First-principles data

As measured, Ti2N (I41/amd) has a volume of 12.58 Å³/atom (diffraction). DFT (r2SCAN) gives Ti2N (P-3m1) an atomic volume of 12.3 Å³ per atom. DFT (PBEsol) gives PbBiO2Br (I4mm) an atomic volume of 20.0 Å³ per atom.